{"compound": "HgGaI4", "space_group": "P-1, No. 2", "method": "HSE06+D3(BJ)", "E_form [eV/atom]": -0.80}
{"compound": "Hf2Si3Bi2", "space_group": "Pmm2", "method": "r2SCAN+rVV10", "volume [A^3/atom]": 20.7}
{"compound": "SrCrO4", "space_group": "Cmcm, No. 63", "method": "r²SCAN", "electric field gradient (EFG) V_zz at strontium nuclei [×10²¹ V/m²]": -2.92, "quadrupole asymmetry parameter for strontium": 0.61, "modulus of the strontium nuclear quadrupole coupling e²Qq/h [MHz]": 21.6, "highest-frequency Sr NQR line [MHz]": 3.48, "electric field gradient (EFG) V_zz at chromium nuclei [×10²¹ V/m²]": -0.71, "quadrupole asymmetry parameter for chromium": 0.42, "observed": "SrCrO4 (P21/c): field gradient asymmetry 0.33 (for Sr, by nuclear magnetic resonance), quadrupole coupling 35 MHz (for Sr, for ⁸⁷Sr, by nuclear magnetic resonance)"}
{"compound": "Cu3SbTe4", "space_group": "P-43m, No. 215", "method": "SevenNet-0 (machine-learned potential)", "B_0 [GPa]": 44}
{"compound": "Ta2CrCo3", "space_group": "R-3m, No. 166", "method": "PBEsol+SOC", "DOS near E_F (about ±0.4 eV) [states/eV per atom]": 1.272}
{"compound": "CsRbVF2Br4", "space_group": "I-4m2, No. 119", "method": "MS2", "calculated E_g [eV]": 1.57}
{"compound": "CsPaF6", "space_group": "R-3, No. 148", "method": "r²SCAN", "energy separation between the two highest valence bands [eV]": 0.10}
{"compound": "ScVN2", "space_group": "R-3m, No. 166", "method": "r²SCAN", "volume [A^3/atom]": 10.0}
{"compound": "GeSiO(PO4)2", "space_group": "P1, No. 1", "method": "HSE", "calculated minimum direct band gap [eV]": 7.09}
{"compound": "Hg2SiSe4", "space_group": "I-4, No. 82", "method": "r2SCAN+rVV10", "NN Si–Se separation [angstrom]": 2.29, "NN Hg–Se separation [angstrom]": 2.67}
{"compound": "film of RuAl (110) on C-terminated MoC (0001) (tungsten carbide structure)", "method": "r2SCAN+rVV10", "ideal work of separation [J/m²]": 5.90, "work of adhesion (capped at twice the metal surface energy) [J/m²]": 5.40, "Young's contact angle [degrees]": 0, "interfacial distance [angstrom]": 1.51}
{"compound": "Fe8Sn2B3", "space_group": "Pmmn", "method": "r²SCAN", "normalized volume derivative of the magnetic moment, (V/M)(dM/dV)": 0.79, "bulk modulus −V(∂P/∂V) [GPa]": 148}
{"compound": "Sc4PdPt2", "space_group": "I4/mmm, No. 139", "method": "GGA-PBEsol", "remark": "the magnetic order is undecided", "magnetization M [μB/atom]": 0.18}
{"compound": "Ca3MgTe4", "space_group": "P4/mmm, No. 123", "system": "(110) facet, terminated by Ca3MgTe4 over Ca3MgTe4, from the bulk band edges", "method": "HSE", "surface ionization potential (IP) [eV]": 4.86}
{"compound": "4H-SiC", "system": "carbon–nitrogen complex (C_i–N_i)", "method": "HSE", "total magnetic moment in charge state +1 [Bohr magnetons]": 0, "total magnetic moment in charge state -1 [Bohr magnetons]": 0}
{"compound": "RbMg4Sb3", "space_group": "R-3m, No. 166", "system": "bismuth replacing magnesium (4-fold site), on 1 of 16 sublattice sites", "method": "MS0", "substitutional energy [eV]": 1.88}
{"compound": "Nb", "method": "HSE06+D3", "remark": "from a calculation that gave no moduli", "stiffness matrix element C11 [GPa]": 288, "stiffness matrix element C12 [GPa]": 153, "stiffness matrix element C13 [GPa]": 153, "stiffness matrix element C33 [GPa]": 288, "observed": "C11 246 GPa (single crystal, 300 K), C12 133.19 GPa (bcc, single crystal)"}
{"compound": "LuCo2Ge2", "space_group": "I4/mmm", "method": "r²SCAN", "B_0 [GPa]": 119}
{"compound": "PbGe4SiN8", "space_group": "I-4, No. 82", "method": "r²SCAN", "calculated E_g [eV]": 1.50}
{"compound": "SnO", "space_group": "P31c", "method": "HSE06, on the structure from r2SCAN+rVV10, of the electrons alone, at long wavelengths", "HSE06 birefringence": 0.021, "refractive index from the HSE06 hybrid functional": 2.463, "observed": "SnO (P4/nmm): refractive index 2.78 (at 589 nm)"}
{"compound": "Y2NiPt4Si3", "space_group": "P-4m2", "method": "r²SCAN", "D(E_F) with spin-orbit interaction [per eV per atom]": 0.62, "cohesion energy calculated with SO coupling [eV/atom]": 5.77}
{"compound": "AlN", "system": "gallium–yttrium complex (Ga_Al–Y_Al)", "method": "r²SCAN", "pair binding energy for Ga_Al^{0} + Y_Al^{+1} ⇌ (Ga_Al–Y_Al)^{+1} (positive = bound) [eV]": 0.01, "pair binding energy for Ga_Al^{0} + Y_Al^{0} ⇌ (Ga_Al–Y_Al)^{0} (positive = bound) [eV]": -0.01}
{"compound": "ilmenite-type LiNbO3", "space_group": "R-3", "system": "holes", "method": "r2SCAN+SOC", "thermopower S with 1e+18 carriers/cm³ at 600 K [μV K⁻¹]": 829, "thermopower S with 1e+19 carriers/cm³ at 600 K [μV K⁻¹]": 630, "thermopower S with 1e+20 carriers/cm³ at 600 K [μV K⁻¹]": 432, "thermopower S with 1e+21 carriers/cm³ at 600 K [μV K⁻¹]": 236}
{"compound": "TiMo4AlC2", "space_group": "P-6m2, No. 187", "method": "r²SCAN", "volume [A^3/atom]": 13.5}
{"compound": "GdTiTaO6", "space_group": "P312, No. 149", "method": "r²SCAN", "remark": "the magnetic order is undecided", "largest atomic magnetic moment [Bohr magnetons]": 6.88, "saturation magnetic polarisation J_s [T]": 0.71, "energy gain of the FM state over the most stable alternative spin configuration [meV per magnetic atom]": 0.0}
{"compound": "MnIn2GeO6", "space_group": "R3", "method": "r2SCAN+U", "4s-projected electron count per Ge site in the occupied bands": 0.6, "Ge 4s-band center vs. VBM (occupied states) [eV]": -8.41, "4p-projected electron count per Ge site in the occupied bands": 0.9, "Ge 4p-band center vs. VBM (occupied states) [eV]": -5.34, "2p-projected electron count per O site in the occupied bands": 5.0, "O 2p-band center vs. VBM (occupied states) [eV]": -3.48}
{"compound": "SrBiO3", "space_group": "C2/m, No. 12", "method": "HSE06+SOC", "intrinsic Seebeck coefficient at 600 K with DOS scattering [μV K⁻¹]": -786, "intrinsic Seebeck coefficient at 900 K with DOS scattering [μV K⁻¹]": -521}
{"compound": "Ce3Y2PuS6", "space_group": "C2/m, No. 12", "method": "r²SCAN", "E_form [eV/atom]": -2.30}
{"compound": "CoGeTe", "space_group": "Pbca, No. 61", "system": "nitrogen replacing tellurium, at the chemical potential limit most favorable to the defect", "method": "r2SCAN with HSE06 band edges", "formation energy (charge +1, Fermi level at VBM) [eV]": 4.44, "formation energy (charge 0, Fermi level at VBM) [eV]": 4.61, "formation energy (charge -1, Fermi level at VBM) [eV]": 4.94}
{"compound": "CaCu5-type YCo5", "system": "(10-11) facet, terminated by a half layer of Co over Co and YCo2", "method": "r²SCAN", "work function φ [eV]": 4.03}
{"compound": "TlMgMnBr5", "space_group": "C2/c, No. 15", "method": "r2SCAN+U+rVV10", "Mn-site μ_spin magnitude (incl. SOC) [Bohr magnetons]": 4.42}
{"compound": "Zr3As", "space_group": "Pm-3n, No. 223", "method": "GGA-PBEsol", "minimum optical phonon frequency ω_min at the Γ point (imaginary modes negative) [cm^-1]": 78.06}